* SnZnPdSc (F-43m): optB86b-vdW volume 17.8 Å³/atom
* Cu4Ti3Mg (R-3m): SevenNet-0 (machine-learned potential) volume 14.8 Å³/atom
* Sn4ZnIr (C2/m): DFT-r2SCAN volume 21.6 Å³/atom
* KFe(NO3)(PO4) (P-1): r2SCAN+U volume 13.4 Å³/atom
* PbSnS2 (P21/c): r2SCAN+rVV10 volume 25.3 Å³/atom
* LaSbTe3 (P4/nmm): r2SCAN+rVV10 volume 32.9 Å³/atom
* LiVSe2 (R3m): PET-OMAD-S+D3(BJ) (machine-learned potential) volume 15.5 Å³/atom
* Ru2MgLa2Sr4O12 (P4/nmm): DFT-r2SCAN volume 13.6 Å³/atom
* C22H26N4O2S2 (P-1): r2SCAN+rVV10 volume 9.2 Å³/atom
* InAuNi4 (C2/m), at 2.5 GPa: vdW-DF-C09 volume 12.9 Å³/atom
* Cs6OTeS (P3m1): DFT-r2SCAN volume 40.1 Å³/atom
* InCuGd (P-62m): MACE-MPA-0 (machine-learned potential) volume 22.0 Å³/atom
* Ge7C (Amm2), -1.6% biaxial strain in the (001) plane: DFT-PBEsol volume 19.5 Å³/atom
* beta′-ZnCu: DFT-PBEsol volume 12.4 Å³/atom; vs observed: volume 12.77 Å³/atom (diffraction)
* TmFe4B (P6/mmm): DFT-r2SCAN volume 12.8 Å³/atom
* GaTaSc (P4/nmm): DFT-r2SCAN volume 19.3 Å³/atom
* Hg2Zn3S4Se (Imm2): Stillinger-Weber (force field) volume 22.4 Å³/atom
* HoCuAs2 (P4/nmm): DFT-r2SCAN volume 18.4 Å³/atom; vs observed: volume 18.34 Å³/atom (diffraction)
* MoNb5 (Cmmm): DFT-HSE06 volume 17.4 Å³/atom
* ordered Ga0.2Al0.8As (I-4m2): MACE-MPA-0 (machine-learned potential) volume 23.4 Å³/atom
* Sc2CuInO5 (P3m1), at 6 GPa: DFT-PBEsol volume 11.3 Å³/atom
* Lu2Si2O7 (P41212): DFT-r2SCAN volume 11.7 Å³/atom; vs observed: volume 11.70 Å³/atom (293 K, diffraction)
* Ga8Ag7TlO16 (P1): r2SCANh volume 13.8 Å³/atom
* IrEuBa2O6 (C2/m): DFT-r2SCAN volume 15.1 Å³/atom
* AgCu2Au (I-4m2): EAM (force field) volume 14.7 Å³/atom
* Ni2SrO3 (Cmmm): DFT-r2SCAN volume 12.8 Å³/atom
* ordered SnS0.4Se0.4Te0.2 (R3m), -0.8% biaxial strain in the (10-10) plane: DFT-HSE06 (remark: doubtful: the cells may differ in a second way, such as a distortion that only some of them made, so their differences needn't come from the stated change) volume 27.5 Å³/atom
* V7Ir6 (R-3m): DFT-r2SCAN volume 14.5 Å³/atom
* RhAlMo2 (P4/mmm): PET-MAD-S 1.6 (machine-learned potential) volume 14.7 Å³/atom
* ordered SrHf0.5Ti0.5O3 (P4/mmm), at 5 GPa: DFT-HSE06 volume 12.5 Å³/atom
* Mg2Hg2S3Se (R3m): MACE-MPA-0 (machine-learned potential) volume 26.1 Å³/atom
* ZrSrSbAsO8 (Cm): r2SCAN+rVV10 volume 15.1 Å³/atom